Formula, Symmetry, Case, Theory, Remark, Result, experiment
Pt₄La₂Si₃Sb, P4̄m2, -, r²SCAN, -, resistivity times mean free path along worst axis 23.3 ×10⁻¹⁶ Ω m², -
Ag₂Pd₅Si₃, Pmc2₁, -, r²SCAN, -, energy of formation -0.46 eV per atom, -
TcRuCa₂O₆, P2₁/c, -, r²SCAN, -, bulk modulus 190 GPa, -
Al₄CoB₂O₁₀, P2₁/c, -, r2SCAN+U, -, elastic constant (C11) 420 GPa; elastic constant (C12) 128 GPa; elastic constant (C13) 137 GPa; elastic constant (C22) 475 GPa; elastic constant (C23) 120 GPa; elastic constant (C33) 428 GPa, -
C₆H₈Mn₃O₁₀P₂, P2₁/c, -, r2SCAN+rVV10, -, electron density of states mass 0.91 m_e; effective density of conduction states at 300 K 2.2e+19 per cm³; distance to the next conduction band of its spin 0.54 eV; distance to the conduction bottom of the other spin 0.11 eV; hole mass 3.9 m_e; hole density of states mass 5.9 m_e, -
Pb3STe2, Immm, +1.5% biaxial strain in the (010) plane, mTASK, -, hole mass (harmonic mean over directions) 0.157 m_e, -
amorphous Si45Y35B20 oxynitride with 20% N, -, -, r2SCAN+rVV10, a learned potential made the glass, longitudinal speed of sound 5.82 km/s; transverse speed of sound 3.08 km/s, -
UMnBa₂O₆, Fm3̄m, -, r2SCAN+U, -, nearest neighbours (U–O) 2.09 Å; nearest neighbours (Mn–O) 2.16 Å; nearest neighbours (Ba–O) 3.00 Å, -
Fe6Ge2N, P4/mmm, -, r²SCAN, -, shear modulus 65.0 GPa; Young's modulus 171 GPa; Poisson ratio 0.32; density 7.77 g/cm³; hydrostatic bulk modulus 154 GPa; universal anisotropy index 0.95, -
Am₂InSbO₇, Imma, -, r²SCAN, -, net moment 1.09 μB per atom, -
SnCuGdSe₂S, Cmcm, -, r²SCAN, -, field gradient Vzz (S) -6.27 ×10²¹ V/m²; field gradient's asymmetry (S) 0.67; quadrupole coupling size (S) 10.5 MHz; highest NQR line (S) 5.65 MHz, -
ordered Ba₁.₅Sr₀.₅MgSi₂O₇, Cm, -, r²SCAN, signs depend on the cell's orientation, electrons' part of the Pockels coefficient (r11) 0.09 pm/V; electrons' part of the Pockels coefficient (r42) 0.07 pm/V; electrons' part of the Pockels coefficient (r21) -0.11 pm/V; electrons' part of the Pockels coefficient (r51) -0.06 pm/V; electrons' part of the Pockels coefficient (r23) 0.07 pm/V; electrons' part of the Pockels coefficient (r62) -0.11 pm/V, -
6H-ZnS, P6₃mc, at 1.5 GPa, SCAN+rVV10, -, volume 18.9 Å³ per atom, "ZnS (10-layer polytype, P63mc) at ambient pressure: volume 19.76 Å³/atom (diffraction)"
C₄H₁₆B₂N₂, P1̄, -, r2SCAN+rVV10, -, elastic constant (C24) 0.2 GPa; elastic constant (C25) -1.0 GPa; elastic constant (C26) 0.2 GPa; elastic constant (C34) -2.9 GPa; elastic constant (C35) -0.4 GPa; elastic constant (C36) 1.6 GPa, -
TaLaBa₂O₆, C2/m, "N_O, 8j site at (0.04, 0.27, 0.31)", r2SCAN with HSE06 band edges, further charges may be stable, transition level above valence band (+3/+2) 1.24 eV; transition level below conduction band (+3/+2) 3.86 eV; transition level above valence band (+2/+1) 1.91 eV; transition level below conduction band (+2/+1) 3.19 eV; transition level above valence band (+1/-1) 2.05 eV; transition level below conduction band (+1/-1) 3.05 eV, -
In₂Au₂Ag₇, C2/m, -, r²SCAN, -, mean interband ε2 from 800 to 2500 nm 46, -
CaAsO3, P1, -, HSE06, -, calculated least direct gap 4.30 eV; calculated band gap with spin-orbit coupling 4.26 eV, -
Zn₂Ni₃Mo, P4/mmm, -, PET-OMat-S (machine-learned potential), -, bulk modulus 171 GPa, -
Na2UO4, P2/m, -, r2SCAN+rVV10, -, shear modulus 28 GPa; Young's modulus 70 GPa, -
NiCu4, I4/m, on the lattice of TiCu4, PET-OMat-S (machine-learned potential), without LO-TO splitting, top optical phonon 193 cm⁻¹, -
Co₆SrO₁₁, P6₃/mmc, evaluated at temperature T = 300 K, r2SCAN+U, -, lattice thermal conductivity within one 100 nm grain (a) 8.8 W/(m K); lattice thermal conductivity within one 100 nm grain (b) 8.8 W/(m K); lattice thermal conductivity within one 100 nm grain (c) 5.9 W/(m K), -
Y₄Sb₃, I4̄3d, -, r2SCAN+rVV10, -, volume 27.7 Å³ per atom, volume 26.47 Å³/atom (diffraction)
LiO₈, Cm, at 6 GPa, rev-vdW-DF2, -, density of states within about 0.2 eV of the Fermi level 0.265 states/eV per atom, -
FeSrOSe, Cmc2₁, -, r2SCAN shifted to the HSE06 gap, -, refractive index at long wavelengths 2.17; electronic permittivity 4.72; refractive index at 589 nm 2.29; birefringence at long wavelengths 0.161; birefringence at 589 nm 0.227; Abbe number 11, -
amorphous Zn57In29Sn9Ga5 oxide, -, -, r2SCAN with HSE06's shift, a learned potential made the glass, refractive index at 633 nm 2.123, -
Ru2NiAl2, I4mm, -, HISS, -, volume 12.6 Å³ per atom, -
"cubic Au (100)/monoclinic SrBiO₃ (010) junction, lattice match 2", -, -, r2SCAN+rVV10, -, shortest distance across 2.14 Å; interface dipole 0.523 eV, -
Pt₄BaGe₄, I4/m, -, r²SCAN, -, resistivity times mean free path along worst axis 36.9 ×10⁻¹⁶ Ω m², -
AlNi₂Sc₃, P4/mmm, -, PBEsol+DMFT, -, largest lasting moment of a d shell in the paramagnet 0.077 μB; largest instantaneous moment of a d shell 1.020 μB; mass enhancement of the quasiparticles 1.143, -
RhPdNiAl, F-43m, -, OFR2, -, density of states within about 0.4 eV of the Fermi level 0.983 states/eV per atom; spin polarisation near the Fermi level -52.99 %; largest spin moment on one atom 0.707 μB, -
Al₄FeHf, Pmma, -, r²SCAN, -, largest spin moment within a sphere 0.86 μB, -
TiMnRhSn, F-43m, on the lattice of TiMnRhGe, PBEsol, -, lowest optical phonon at the zone centre (negative if imaginary) 260.4 cm⁻¹, -